Computed values

r²SCAN run on YbMn4Al8 in I4/mmm finished: net moment = 0.00 μB per atom
r²SCAN run on orthorhombic Hf3PdN in Cmcm finished: permittivity at 633 nm (ε1) = -0.29, permittivity at 633 nm (ε2) = 20
r²SCAN run on triclinic BaAl2GeS6 in P1 finished: mean longitudinal polar phonon = 22 meV
B3LYP run on xenotime YPO4 in I41/amd, on the r2SCAN structure finished: calculated least direct gap = 8.33 eV [expt.: optical gap 8.55 eV (powder, 7 K, exciton peak in VUV luminescence excitation spectrum)]
HSE12s run on hexagonal WPt5 in P-62m, at 4.5 GPa finished: density of states within about 0.2 eV of the Fermi level = 0.804 states/eV per atom
r²SCAN+rVV10 run on InGaO3 (10-12)/BP (110) finished: work of separation = 2.45 J/m², shortest distance across = 1.45 Å, interface dipole = 0.19 eV
PBEsol run on monoclinic V5Al2(100) surface in C2/m, 13.7 Å film finished: work function = 4.01 eV
r²SCAN run on monoclinic YScPd2Bi2 in Pm finished: energy above hull = 9 meV/atom, cohesive energy = 4.46 eV/atom, density = 8.91 g/cm³, formation energy with spin-orbit coupling = -0.930 eV/atom
r²SCAN with spin–orbit coupling run on tetragonal Ag2BeSiTe4 in I-4 finished: undoped conductivity over relaxation time (600 K) = 8.5e-05 ×10¹⁸ per Ω m s, undoped conductivity over relaxation time (900 K) = 0.0061 ×10¹⁸ per Ω m s
r²SCAN+U run on tetragonal Li4CuV5O15Cl in P4 finished: mean Bader charge (Li) = 0.92 e, mean Bader charge (Cu) = 1.24 e, mean Bader charge (V) = 2.30 e, mean Bader charge (O) = -1.04 e, mean Bader charge (Cl) = -0.78 e
PET-OMat-S (machine-learned potential) run on monoclinic CoPd3Ni8 in C2/m finished: shear modulus (Hill average) = 78.90 GPa, Young's modulus (Hill average) = 206.9 GPa, highest zone-centre vibration of the computed cell = 283.4 cm⁻¹, energy of mixing from CoNi2 and PdNi2 in the I4/mmm structure = 22.29 meV/atom, Poisson's ratio (Hill average) = 0.311, longitudinal speed of sound in a polycrystal = 5.431 km/s
r²SCAN run on La3Ir3O11 in Pn-3 finished: permittivity at 633 nm (ε1) = 4.1, permittivity at 633 nm (ε2) = 0.85
r²SCAN+U run on rhombohedral K3Mn2O8 in R-3m (remark: the magnetic order is undecided) finished: largest atomic moment = 0.49 μB, magnetisation = 0.06 T, size of the spin polarisation at Fermi level = 100 %, lead of parallel spins over the best other order = 1 meV per magnetic atom
r²SCAN run on monoclinic ordered TiGe0.75Si0.25 in P2_1/m finished: interband ε2 (3 eV) = 11, interband ε2 (5 eV) = 13
r²SCAN run on VCo3Si6 in P-4c2, (101) surface, no spin (remark: perhaps lowered by a distortion) finished: surface energy = 1.30 J/m²
r²SCAN+rVV10 run on monoclinic Ba4SiI3 in P2/c finished: nearest neighbours (Ba–Si) = 3.16 Å, nearest neighbours (Ba–I) = 3.48 Å
r²SCAN+rVV10 run on Cr (110)–Ta-terminated TaN (10−11) (tungsten carbide type) interface finished: work of separation = 4.41 J/m², work of adhesion (at most twice the metal's surface energy) = 4.41 J/m², contact angle = 66.1 degrees, spacing = 2.38 Å
HSE06 run on Cd0.1Mg0.9CN2 in R-3m, random alloy finished: calculated band gap = 4.75 eV
r²SCAN run on InGaAl2N4 in I-4 finished: volume = 11.8 Å³ per atom
r²SCAN run on orthorhombic Cu3Zn13 in Amm2 finished: permittivity at 633 nm (ε1) = 0.01, permittivity at 633 nm (ε2) = 38
r²SCAN+rVV10 run on monoclinic AcPdScTe3 in P2_1/m finished: states at the Fermi level = 0.044 per eV per atom
r²SCAN shifted to the HSE06 gap run on monoclinic Ca2Ag3RuO6 in C2/m finished: refractive index at long wavelengths = 2.43, electronic permittivity = 5.90, refractive index at 589 nm = 2.78, birefringence at long wavelengths = 0.142, birefringence at 589 nm = 0.295, onset of direct absorption at 1 per μm = 2.02 eV
r²SCAN run on monoclinic BaSF6 in C2 (remark: elastically unstable) finished: elastic constant (C46) = -9.4 GPa
r²SCAN run on tetragonal Sr8Ag in I4/mmm finished: energy above hull = 108 meV/atom, cohesive energy = 1.87 eV/atom, density = 3.02 g/cm³